Computed values

Formula, Space group, observed, Functional, Result
BiSn3Rh4Sr2, "P-4m2, tetragonal", -, r2SCAN, calculated energy gap 0.00 eV
Pm-3m Mg3NF3(100) on Cmc21 Sr2Nb2O7(010), -, -, r2SCAN+rVV10 with HSE06 band edges, valence band discontinuity ΔE_v (positive if higher in Mg3NF3) 2.08 eV; conduction band discontinuity ΔE_c (positive if higher in Mg3NF3) 3.51 eV
chrome carbide, "Pnma, orthorhombic", volume = 8.98 Å³/atom (diffraction), rev-vdW-DF2, volume 8.7 Å³ per atom
AlFeF5, "Immm, orthorhombic", -, r2SCAN+U, magnetic moment per atom 0.00 μB/atom
cubic yttrium oxyfluoride, "F-43m, cubic", -, r2SCAN, linear pressure coefficient of E_g 24.0 meV/GPa; calculated dE_g/d ln V -3.73 eV; calculated volume deformation potential of the minimum direct band gap -3.90 eV; bulk modulus under hydrostatic loading 156 GPa
MoRh2O6, "P4_2/mnm, tetragonal", volume = 10.68 Å³/atom (diffraction), r2SCAN, volume 10.7 Å³ per atom
InMnTeO6, "Pc, monoclinic", -, r2SCAN+U, 3d-projected electron count per Mn site in the occupied bands 4.9; normalized first moment of the occupied Mn 3d projected density of states about the VBM -3.83 eV; 5s-projected electron count per In site in the occupied bands 0.5; normalized first moment of the occupied In 5s projected density of states about the VBM -6.18 eV; 5p-projected electron count per In site in the occupied bands 0.7; normalized first moment of the occupied In 5p projected density of states about the VBM -4.58 eV
Sn2Au2Ba, "I4/mmm, tetragonal", -, r2SCAN, CIE 1976 lightness 78; CIELAB red-green coordinate a* -1; b* value -3; chroma C* 3